Computed values

Cs2UI4Cl2 (C2/m)
functional: r2SCAN+U shifted to the HSE06 gap
theoretical excess of the optical onset over the energy gap: 0.22 eV
energy at which direct absorption first reaches 10 per micrometre: 4.35 eV
α_dir(589 nm): 0.00 per μm
ideal solar cell efficiency η (thickness L = 0.5 μm, direct absorption): 5.6 %

NaHoF4 (I41/a)
functional: r2SCAN0
remark: 4f moments left out
magnetic moment: 0.00 μB per atom

HfH₂ (101) (I4/mmm)/GeS (100) (Pnma) interface
functional: r2SCAN+rVV10
smallest cross-interface atomic separation: 2.39 Å
interface dipole potential step ΔV: 0.274 eV

CsTl₂Mn₃Cl₉ (R-3m, rhombohedral)
functional: r2SCAN+U+rVV10
absolute local spin moment on Mn including SOC: 4.43 Bohr magnetons

Rb2LiNpCl6 (Fm-3m)
functional: r2SCAN+rVV10
m*_DOS (electrons): 14 m₀
conduction band effective density of states N_c at 300 K: 1.4e+21 cm^-3
energy separation to the next conduction band of the same spin: 0.05 eV
opposite-spin CB edge relative to the overall CB minimum: 0.74 eV
hole effective mass: 16 m₀
valence band DOS mass: 12 m₀

Rb2SnI3Br (Immm)
functional: r2SCAN+rVV10
distance to the convex hull: 54 meV per atom
atomization energy per atom: 2.81 eV per atom
density ρ: 3.88 g/cm³
ΔH_f (incl. SOC): -1.233 eV per atom

ZrSiO4 (I41/amd), Al on Si's site next to La on Zr's site
functional: hybrid DFT (HSE06)
remark: Al_Si–La_Zr(+2) can rearrange into a lower defect; the host may rearrange around Al_Si–La_Zr(+2); shallow levels aren't counted
q_max (most positive stable charge): 2 e

AgPd2F6 (C2/m)
functional: DFT (r2SCAN)
distance to the convex hull: 104 meV per atom
atomization energy per atom: 3.14 eV per atom
density ρ: 4.77 g/cm³

LaRh₂SnSb (P4/nmm, tetragonal)
functional: DFT (r2SCAN)
EFG V_zz (La): 4.08 ×10²¹ V/m²
lanthanum electric field gradient (EFG) asymmetry parameter: 0.00
magnitude of the La quadrupole coupling constant: 20.3 MHz
highest nuclear quadrupole resonance frequency of lanthanum: 4.35 MHz
EFG V_zz (Sn): -10.1 ×10²¹ V/m²
tin electric field gradient (EFG) asymmetry parameter: 0.00

ordered In₂Se₀.₅S₂.₅ (Cm, monoclinic)
functional: optB88-vdW
harmonic average of the effective mass of holes over crystal directions: 1.025 m₀

LuV₀.₂₅Rh₀.₇₅O₃ (Pnma, orthorhombic), configurationally random alloy
functional: r2SCAN+U
mean atomic volume: 11.0 A^3/atom

LiF
functional: HSE06+D3
a: 3.937 Å
experiment: a = 4.026 Å (cubic, 298 K, asymmetric X-ray film method)

Ti₃Ir₂Ga (P4/mmm, tetragonal)
functional: DFT (r2SCAN)
color coordinate L*: 79
CIELAB a*: -3
colour coordinate b*: 0.00
colour coordinate C* (CIELAB): 3

BaCaAg₂In₂ (P-3m1, trigonal)
functional: DFT (r2SCAN)
barium 5p occupation number per atom: 6.0
occupied Ba 5p band center relative to the Fermi level: -14.10 eV
silver 4d occupation number per atom: 9.8
occupied Ag 4d band center relative to the Fermi level: -4.84 eV
indium 5s occupation number per atom: 1.6
occupied In 5s band center relative to the Fermi level: -5.36 eV

TiNbMoCu (F-43m, cubic), +1% biaxial strain in the (001) plane
functional: DFT (PBEsol)
remark: without LO-TO splitting
highest phonon wavenumber at q = 0 (without LO–TO splitting): 238 1/cm

Imma BaAg2(011) on Pnma PtSi(100)
functional: r2SCAN+rVV10
work of separation per unit area: 2.21 J m⁻²
smallest cross-interface atomic separation: 2.51 Å
work function of the film minus that of the substrate: -2.81 eV

Rb₂Cu₂TiS₄ (P4₂/mcm, tetragonal)
functional: HSEsol
theoretical band gap E_g: 2.54 eV
experiment: band gap 2.19 eV (optical absorption)

Ca2HfO4 (Pbam), temperature: 300
functional: Boltzmann equation in the hybrid HSE06
orientationally averaged κ_ph at T = 300 K from the BTE with HSE06 force constants: 8.67 W/m-K
lattice thermal conductivity along the least conductive direction at 300 K (BTE, HSE06): 5.82 W/m-K
ratio of maximum to minimum directional lattice thermal conductivity at 300 K from the Boltzmann transport equation with HSE06: 2.40
mean ratio of phonon linewidth to phonon frequency at 300 K from the Boltzmann equation with HSE06 force constants: 2.01 %
coherence (tunnelling) conductivity normalised to total κ_L at 300 K (HSE06 + BTE): 4.60 %

chalcopyrite Ga₀.₅Al₀.₅As, neutral antisite Ga on the Al sublattice, 40-atom cell
functional: r2SCAN+D4
theoretical widest DOS gap near the Fermi level E_F: 1.698 eV
theoretical energy of the lowest unoccupied state relative to the highest occupied state: 1.698 eV

Cu₃Au₈Al₂ (Cmmm, orthorhombic)
functional: DFT (r2SCAN)
Cu 3d projected DOS at the Fermi level (states/eV per Cu atom): 0.11
Au 5d projected DOS at the Fermi level (states/eV per Au atom): 0.094
Al 3p projected DOS at the Fermi level (states/eV per Al atom): 0.45

Y₄PdAuPb₂ (P-1, triclinic), 2 + 2 superlattice
functional: PET-OMAD-S (machine-learned potential)
enthalpy of formation: -0.74 eV per atom

La3Ni6Zn2 (Im-3m)
functional: DFT (r2SCAN)
enthalpy of formation: -0.31 eV per atom

AgIn₅Se₈ (P-42m, tetragonal), holes
functional: r2SCAN+SOC
remark: The undoped crystal's own electrons and holes change the coefficient by 10 μV/K or more up to 10¹⁸ per cm³ at 600 K and up to 10¹⁹ at 900 K, and the second set's often at heavier doping and lower temperature too. Those values, of which some even have their sign reversed, hang on the gap, and on giving electrons and holes the same relaxation time. r2SCAN usually makes a gap too narrow. HSE06 gives these bands a gap of 1.18 eV
thermopower S with 1e+18 carriers/cm³ at 900 K: -180 μV/K
thermopower S with 1e+19 carriers/cm³ at 900 K: 438 μV/K
thermopower S with 1e+20 carriers/cm³ at 900 K: 360 μV/K
thermopower S with 1e+21 carriers/cm³ at 900 K: 158 μV/K

C₁₈H₁₄O₂ (P-1, triclinic)
functional: r2SCAN+rVV10
distance to the convex hull: 164 meV per atom
atomization energy per atom: 5.33 eV per atom
density ρ: 1.43 g/cm³

MnAu₃ (Pm-3m, cubic)
functional: revTPSS
remark: not the ground state
mean density of states in a window of roughly ±0.2 eV centred on E_F: 0.495 states/eV per atom
mean carrier speed at the Fermi energy: 6.579 10⁵ m/s
spin polarization near the Fermi level: -38.48 %
maximum spin magnetic moment on a single atom: 4.108 Bohr magnetons

EuPS₃ (P2₁/c, monoclinic)
functional: DFT (r2SCAN)
C11: 46.7 GPa
C12: 24.0 GPa
C13: 25.3 GPa
C22: 53.4 GPa
C23: 27.9 GPa
C33: 56.3 GPa

Ca2Co2Ge2C (C2/m)
functional: DFT (PBEsol)
bulk modulus K: 88 GPa

alpha-Fe₆Ga₅, at 300 K
functional: DFT (r2SCAN)
median heat-carrier MFP: 20 nm
κ-weighted median phonon speed: 2.6 km/s
median τ of heat-carrying phonons: 6.3 ps

Ca4LaO(BO3)3 (Cm)
functional: vdW-DF2
theoretical band gap E_g: 4.16 eV

Au2F5 (C2/c)
functional: DFT (r2SCAN)
distance to the convex hull: 80 meV per atom
atomization energy per atom: 2.64 eV per atom
density ρ: 7.39 g/cm³
ΔH_f (incl. SOC): -1.053 eV per atom

CsCl-type RhGa
functional: DFT (r2SCAN)
C11: 307 GPa
C12: 162 GPa
C44: 80.3 GPa

Ba2RhTeO6 (R-3m), holes
functional: HSE06+SOC
thermopower S with 1e+18 carriers/cm³ at 300 K: 439 μV/K
thermopower S with 1e+19 carriers/cm³ at 300 K: 248 μV/K
thermopower S with 1e+20 carriers/cm³ at 300 K: 83 μV/K